Calculated properties

SrZn$_2$P$_2$ (P-3m1, trigonal) by SOGGA11-X -> calculated E$_{gap}$ 3.08 eV; vs measured: optical gap = 1.7 eV (an indirect gap, at an unstated temperature, from a diffuse-reflectance Tauc plot, on a powder)
Ge$_9$Sn$_5$ (R3m, rhombohedral) by HSE06 -> calculated E$_{gap}$ 0.00 eV
Pb$_4$SnSTe$_4$ (R-3m, rhombohedral) by PBEsol -> calculated E$_{gap}$ 0.28 eV
W$_3$MoS$_4$O$_4$ (Pm, monoclinic) by MN15 -> calculated E$_{gap}$ 2.63 eV
HfTiSe4 (C2/c) by r2SCAN (remark: doubtful: the cells may differ in a second way, such as a distortion that only some of them made, so their differences needn't come from the stated change) -> calculated E$_{gap}$ 0.18 eV
CaPdRhP$_2$ (I-4m2, tetragonal) by WC -> calculated E$_{gap}$ 0.00 eV
CaLaPt$_2$Ni$_6$B$_2$ (P6/mmm, hexagonal), (0001) plane strained biaxially by +2% by vdW-DF -> calculated E$_{gap}$ 0.00 eV
Ba$_2$PtAuAl$_4$ (Amm2, orthorhombic) by r2SCAN -> calculated E$_{gap}$ 0.00 eV
AlWO$_4$ (P2$_1$/c, monoclinic) by HSE06 -> calculated E$_{gap}$ 0.69 eV
Sc$_5$Ni$_4$Cu (P4/mmm, tetragonal) by r2SCAN -> calculated E$_{gap}$ 0.00 eV
MnFeS$_2$ (P-4m2, tetragonal) by HSE06 -> calculated E$_{gap}$ 2.35 eV
NaCu$_4$P$_3$ (R-3m, rhombohedral) by PBEsol+DMFT -> calculated E$_{gap}$ 0.00 eV
RbMg$_4$P$_2$As (P4/mmm, tetragonal) by AM05 -> calculated E$_{gap}$ 1.10 eV
Zn$_4$GaAlAs$_2$Se$_4$ (P2, monoclinic) by G0W0 with spin-orbit coupling -> calculated E$_{gap}$ 2.17 eV
TiW (Pm-3m, cubic) by r2SCAN -> calculated E$_{gap}$ 0.00 eV
LaFeIrO$_6$ (P312, trigonal) by HSE06 -> calculated E$_{gap}$ 1.54 eV